| crystal | symmetry | method | bulk modulus [GPa] | expt. |
|---|---|---|---|---|
| Ca2TaPt3Ge4 | No. 115 | DFT (r2SCAN) | 120 | - |
| Ta3NbMo4 | No. 123 | DFT (r2SCAN) | 238 | - |
| TlSnAs2 | No. 166 | DFT (r2SCAN) | 58 | - |
| InNbO4 | C2/m | PET-OMAD-S (machine-learned potential) | 155 | InNbO4 (P2/c): bulk modulus = 179 GPa (powder, synchrotron X-ray diffraction under pressure) |
| CaY2ZrN4 | No. 10 | DFT (r2SCAN) | 174 | - |
| CaVO(AsO4) | No. 4 | DFT (r2SCAN) | 83 | - |
| BaSrS2 | P4/mmm | r2SCAN+rVV10 | 50 | - |
| NaHTe | No. 11 | BEEF-vdW | 15 | - |
| MgPtAu2 | No. 119 | DFT (r2SCAN) | 152 | - |
| Sr2Cu3AgSn4 | No. 115 | DFT (r2SCAN) | 65 | - |
| ZrP2Se6 | P42/m | r2SCAN+rVV10 | 25 | - |
| MnAlCr2Se6 | R3 | DFT (r2SCAN) | 79 | - |